Computed values

* Ruddlesden–Popper Sr3Ti2O7, Cl-on-O substitution, at (0, 0, 0.31) on a 4e lattice site: DFT-HSE06 transition level ε(+/0) measured from the VBM 3.46 eV, transition level ε(+/0) measured down from the CBM 0.00 eV
* SrLa2PtO5 in P4/mbm: DFT-r2SCAN effective hole mass parallel to the ab plane 3.4 m_e, mh* along c 1.5 m_e
* NiPtIrO6 in P-31c: DFT-r2SCAN magnetic moment per atom 0.1 Bohr magnetons per atom
* Sr2TbPaS6 in P21/c: r²SCAN+rVV10 (remark: 4f levels left out) E above hull 0.0 meV per atom, calculated density 4.85 g/cm^3, formation energy with SOC -2.246 eV per atom
* Nb3Au(110)/SiC(110) (F-43m) interface: r²SCAN+rVV10 (remark: this method failed a lab check: work of separation) ideal work of separation 4.43 J/m^2
* Sr2AcSbO6 in P21/c: DFT-r2SCAN number of 5p electrons per antimony atom in filled states 1.1, occupied Sb 5p band centre relative to the VBM -3.84 eV, number of 2p electrons per oxygen atom in filled states 5.1, occupied O 2p band centre relative to the VBM -1.63 eV
* TiRuNiAl in P4mm: DFT-r2SCAN calculated bandgap 0.0 eV
* BaMgAg2In2 in P-3m1: PET-MAD-S 1.6 (machine-learned potential) lowest zone-center optical phonon frequency (negative if imaginary) 41.24 cm-1
* molybdenite (MoS2) in P63/mmc, Bi-on-Mo substitution: r²SCAN+rVV10 with HSE06 band edges N_unpaired (q = 0) 1, N_unpaired (q = -2) 1
* Ca2CrNbO6 in P21/c, at 300 K: r²SCAN+U force from third-order IFCs as % of that from second-order IFCs at classical thermal displacements 14, percentage contribution of four-phonon processes to the scattering of heat-carrying phonons 8, coherence contribution to lattice thermal conductivity in percent 8
* MgSn2O5 in Cmcm, interstitial H: r²SCAN with HSE06 band edges transition level ε(+/0) measured from the VBM 3.55 eV, transition level ε(+/0) measured down from the CBM 0.05 eV
* HgFeCl14 in C2: r²SCAN+rVV10 principal component of the electric field gradient at the iron site 2.37 ×10²¹ V/m², Fe quadrupolar asymmetry parameter ηQ 0.25
* TiSn9O20 in C2/m, (11-1) surface, ending in 5 O over 5 Sn, from the bulk band edges: DFT-r2SCAN surface EA 6.2 eV
* InGa2N3 in Cmc21: r²SCAN with spin–orbit coupling Seebeck coefficient α at 900 K without doping -606 μV/K
* Ta6VMo in I4/mmm: DFT-r2SCAN nearest-neighbour bond length d(Ta–Mo) 2.78 angstrom, nearest-neighbour bond length d(Ta–V) 2.78 angstrom, NN Ta–Ta separation 2.85 angstrom
* Gd4Zr3O12 in P-1: DFT-PBEsol ε(0) 21
* Cu5O2(PO4)2 in P-1: r²SCAN+U+rVV10 enthalpy of formation -1.5 eV per atom
* Y3Pd2Sn3 in P-62m: DFT-r2SCAN product of resistivity and electron mean free path along the least favourable axis 25.1 ×10⁻¹⁶ Ω m²
* Mg2VF6 in P42/mnm, (100) facet: r²SCAN+U γ_surf 0.9 J/m^2
* Y2S3 in Pnma, interstitial Li, in the growth that favours it most: r²SCAN with HSE06 band edges defect formation energy at the valence band maximum (q = +1) -1.26 eV, defect formation energy at the valence band maximum (q = 0) 0.17 eV
* Rb2(O2)(OH) in Fmmm: DFT-r2SCAN E above hull 28 meV per atom, cohesive energy 3.20 eV per atom, calculated density 3.55 g/cm^3
* Ba8IrO2 in C2/m, (010) facet, terminated by 2 Ba, with Ba4IrO2 beneath: r²SCAN+rVV10 outward displacement of the outermost Ba atoms relative to the slab centre 0.08 angstrom
* RbYS2 in R-3m, electrons: HSE06 with spin–orbit coupling thermopower S with 1e+18 carriers/cm³ at 600 K -622 μV/K, thermopower S with 1e+19 carriers/cm³ at 600 K -424 μV/K, thermopower S with 1e+20 carriers/cm³ at 600 K -232 μV/K, thermopower S with 1e+21 carriers/cm³ at 600 K -80 μV/K
* Y5MgS6 in C2/m: DFT-r2SCAN CIELAB lightness 85, CIE 1976 a* coordinate -5, b* value 36, chroma C* 37
* VO(S2O7)(SO4) in P-1: r²SCAN+rVV10 nearest-neighbour bond length d(S–O) 1.42 angstrom, nearest-neighbour bond length d(V–O) 1.54 angstrom
* La3YO6 in R-3, self-trapped hole: DFT-r2SCAN trapping energy 0.47 eV, Et − Ev 1.17 eV, energy cost of the lattice distortion 0.70 eV
* CdZnTe2 in P-4m2: HSE06 with spin–orbit coupling undoped electrical conductivity over relaxation time along the a axis at 900 K 0.00028 ×10¹⁸ per Ω m s, c-axis electrical conductivity per relaxation time σ/τ of the undoped material at 900 K 0.00026 ×10¹⁸ per Ω m s
* D019 Co3Mo in P63/mmc: EAM (force field) average volume per atom 12 Å^3/atom; vs observed: volume = 11.69 Å³/atom (diffraction)
* B2 CdO: HSE06 with spin–orbit coupling equilibrium electron-hole pair density of the undoped crystal at room temperature 3.4e+19 cm^-3, equilibrium electron-hole pair density of the undoped crystal at 600 K 5.1e+19 cm^-3, equilibrium electron-hole pair density of the undoped crystal at 900 K 7.6e+19 cm^-3
* Gd2OsAg in P4/mmm: DFT-r2SCAN magnetic moment per atom 3.6 Bohr magnetons per atom
* WNi6Pt2 in P-1: DFT-r2SCAN plasma energy 2.54 eV, √⟨v_F²⟩ 1.67 ×10⁵ m/s, interconnect figure of merit ρλ 14.9 ×10⁻¹⁶ Ω m², plasma frequency along the direction where it is lowest 2.36 eV, ωp,max 2.69 eV, ρ0λ along the best axis 13.4 ×10⁻¹⁶ Ω m²
* Mn2Sc2O7 in Fd-3m: PBEsol+U frequency ω of the strongest infrared-active mode 613 cm-1, highest infrared intensity among the vibrational modes 4052 km/mol, combined IR intensity of all vibrational modes 12442 km/mol, highest infrared-active longitudinal optical mode frequency 727 cm-1